Reported measurements

| composition | volume of the conventional unit cell, lab-measured |
|---|---|
| LaPb3 (cubic, Pm-3m, 4 atoms per cell) | 117.1 Å³, or 29.29 Å³ per atom |
| Li2MgBr4 (Cmmm, Z = 2, 318 K, neutron powder diffraction) | 332.1 Å³, or 23.72 Å³ per atom |
| GdNiAl4 (Cmcm, 24 atoms per cell, single crystal, 293 K, single-crystal X-ray diffraction) | 419.3 Å³, or 17.47 Å³ per atom |
| CeO2 (fluorite, Fm-3m, Z = 4, X-ray diffraction) | 158.3 Å³, or 13.20 Å³ per atom |
| LiCl (rock salt, Fm-3m, Z = 4, X-ray diffraction) | 136 Å³, or 17.00 Å³ per atom |
| K2Mn2S3O12 (P213, Z = 4, diffraction) | 1033 Å³, or 13.59 Å³ per atom |
| ZrCu (Pm-3m, 2 atoms per cell, reference value quoted for comparison with XRD) | 34.52 Å³, or 17.26 Å³ per atom |
| NbN (NbN I, hexagonal, P63/mmc, Z = 4) | 85.28 Å³, or 10.66 Å³ per atom |
| Dy2O2Bi (ThCr2Si2 type, I4/mmm, 10 atoms per cell, excess O incorporated, nominal Dy2O2Bi + 0.5 CaO, powder XRD Rietveld) | 200.1 Å³, or 20.01 Å³ per atom |
| Bi2Pt (Pa-3, 12 atoms per cell, diffraction) | 301 Å³, or 25.08 Å³ per atom |
| C3H7O2N (P212121, 52 atoms per cell, 23 K, diffraction) | 421.1 Å³, or 8.10 Å³ per atom |
| Cr2O3 (R-3c, hexagonal axes, Z = 6, diffraction) | 288.5 Å³, or 9.62 Å³ per atom |